[r²SCAN] bcc Ba, at 3 GPa: ρ(300 K) = 27.2 μΩ·cm [lab value: Ba (Im-3m) at ambient pressure: resistivity = 33.2 μΩ cm (polycrystal, 293 K, handbook value)]
[r²SCAN] Y2MgZn2 (I4/mmm, no. 139): net spin moment = 0.00 Bohr magnetons per atom
[r²SCAN] ScGeTe (P4/nmm, no. 129): D_calc = 6.09 g cm⁻³, formation energy ΔE_cp relative to the most competing phases = 141 meV per atom, atomization energy per atom = 4.25 eV/atom, density of states at the Fermi level = 0.47 per eV per atom
[HSE] KLiMg2Bi2 (P-3m1, no. 164): calculated bandgap = 1.18 eV
[r2SCAN, for one domain at 0 K] NaAs3F10 (P63, no. 173): absolute c-axis piezoelectric strain coefficient d_33 = 13.3 pC/N
[CHGNet 0.3.0 (machine-learned potential)] hexagonal WC (P-6m2), +0.75% biaxial strain in the (10-10) plane: frequency of the lowest Γ-point optical mode (negative values denote imaginary frequencies) = 357.4 cm⁻¹
[HSEsol] TlAlTe2 (I4/mcm, no. 140): net spin moment = 0.00 Bohr magnetons per atom
[r²SCAN] ZnSe, ε_[111] = -2%, uniaxial: atomic volume = 22.5 Å3/atom [lab value: unstrained ZnSe (F-43m): volume = 22.76 Å³/atom (diffraction)]
[GGA-PBEsol] tetragonal perovskite PbTiO3, (001) plane strained biaxially by +2%: elastic stiffness coefficient c13 = 69.64 GPa, elastic stiffness coefficient c33 = 83.41 GPa, elastic stiffness coefficient c44 = 6.49 GPa, energy difference ΔE with respect to the unstrained lattice = 4.526 meV per atom, Poisson's ratio (Hill) = 0.367 [lab value: unstrained PbTiO3 (P4mm): C33 = 105 GPa (single crystal, Brillouin scattering), C44 = 65 GPa (single crystal, Brillouin scattering); unstrained PbTiO3 (tetragonal perovskite, P4mm): Poisson's ratio = 0.2; unstrained PbTiO3 (tetragonal, P4mm): C13 = 70 GPa]
[HSE] Mg2Pb3SnS6 (P3m1, no. 156): calculated largest energy gap near the Fermi level = 0.482 eV, calculated E_gap (HOMO-LUMO) = 0.482 eV
[HSE] Sn2(BF4)Cl3 (P31m, no. 157): calculated bandgap = 3.53 eV
[HSE] lanarkite-type Pb2MoO5: calculated bandgap = 3.71 eV [lab value: band gap = 4.25 eV (single crystal, optical absorption edge)]